With r2SCAN, we obtain for Ca2Ga2O5 (space group Ima2) a vib. free energy (50 K) of 62 meV/atom, a vib. free energy (100 K) of 61 meV/atom, a vib. free energy (200 K) of 52 meV/atom, a vib. free energy (298 K) of 36 meV/atom, a vib. free energy (600 K) of -52 meV/atom and a vib. free energy (1000 K) of -225 meV/atom.
With r2SCAN+rVV10, we obtain for Rb2Si2S5 (space group C2/c) (temp. 300 K) a frequency at which the normalised accumulated lattice thermal conductivity for 100 nm crystallites reaches 50% of 25 cm-1 and a frequency at which the normalised accumulated lattice thermal conductivity for 100 nm crystallites reaches 90% of 74 cm-1.
With r2SCAN, we obtain for In5GaN3As3 (space group Cm) an average nearest-neighbor distance at the 4-coordinate N site of 2.216 Å.
With MACE-MPA-0 (machine-learned potential), we obtain for bismuth oxytelluride (space group I4/mmm) ((110) in-plane biaxial strain of +0.8%) a lowest optical phonon frequency at Γ (imaginary shown as negative) of 24.65 cm-1.
Calculations on FeCrF6 (space group R-3) with r2SCAN with spin–orbit coupling yield a m_orb(Cr) for M ∥ c of -0.029 μB and a Cr orbital moment for magnetization along the a axis of -0.030 μB.
Calculations on Rb2UPuSe6 (space group Fm-3m) with r2SCAN+rVV10 yield an ε_2^inter(0.5 eV) of 13, an ε_2^inter(0.75 eV) of 6.3, an ε_2^inter(1 eV) of 5.1, an ε_2^inter(1.25 eV) of 6.3, an ε_2^inter(1.5 eV) of 7.8 and an ε_2^inter(2 eV) of 3.6.
With HSE06, we obtain for post-perovskite magnesium metagermanate ((100) in-plane biaxial strain of +1%) a calculated min. direct gap of 4.589 eV and a median optical excitation energy of 12.65 eV. When unstrained MgGeO3 (Pbca) is measured, the optical gap is 5.68 eV (polycrystal, 295 K, diffuse reflectance).
Calculations on C3H3Br2Cu2N3 (space group P63mc) with r2SCAN+rVV10 yield an enthalpy of formation of -0.10 eV/atom.
With r2SCAN+rVV10, we obtain for a BN(0001) [P63/mmc]/MoTe2(0001) [P63/mmc] stack a work of separation of 0.341 J/m², a shortest nearest-neighbour distance across the interface of 3.62 Å and an interfacial dipole of -0.243 eV.
With HSE06 with spin–orbit coupling, we obtain for positive charge carriers (holes) in NbVO5 (space group P4/nmm) a S (900 K, doping 1e+18 cm⁻³) of 845 uV/K, a S (900 K, doping 1e+19 cm⁻³) of 646 uV/K, a S (900 K, doping 1e+20 cm⁻³) of 448 uV/K and a S (900 K, doping 1e+21 cm⁻³) of 251 uV/K.
With HSE06, we obtain for Ba2PdH6 (space group Cmce) a calculated band gap E_g of 2.52 eV.
With r2SCAN, we obtain for La3Ir2Zn4 (space group C2/m) a La 5d orbital occupancy per atom of 2.5, a centre of gravity of the occupied La 5d states with respect to the Fermi energy of -2.43 eV, a La 4f orbital occupancy per atom of 0.2, a centre of gravity of the occupied La 4f states with respect to the Fermi energy of -1.78 eV, an Ir 5d orbital occupancy per atom of 8.2 and a centre of gravity of the occupied Ir 5d states with respect to the Fermi energy of -2.36 eV.
With r2SCAN, we obtain for Sc3NiIr2Al3 (space group P-62m) a calculated band gap E_g of 0.00 eV.
Calculations on a random substitutional alloy of Zn0.756Pb0.244S (space group F-43m) with r2SCAN (remark: The cell didn't keep the structure that is given, since its atoms moved up to 1.6 Å from their sites and it was strained by 4%, so its values are those of a distorted form) yield an enthalpy of formation of -0.79 eV/atom.
With r2SCAN, we obtain for EuMn2GeN (space group Cmcm) a principal EFG component V_zz at the N site of -1.40 ×10²¹ V/m², an asymmetry parameter of the electric field gradient at N of 0.02, a size of the N NMR quadrupolar coupling C_Q of 0.691 MHz and a frequency of the uppermost N NQR line of 0.522 MHz.
Calculations on Rh3GaAl2 (space group P4/mmm) with r2SCAN yield a plasma energy ħω_p of 4.71 eV, a root mean square (RMS) electron velocity on the Fermi surface of 6.85 ×10⁵ m/s, a ρλ of 17.6 ×10⁻¹⁶ Ω m², a minimum plasma frequency of 4.65 eV, a maximum plasma energy ħω_p of 4.75 eV and a ρ × λ (best axis) of 17.2 ×10⁻¹⁶ Ω m².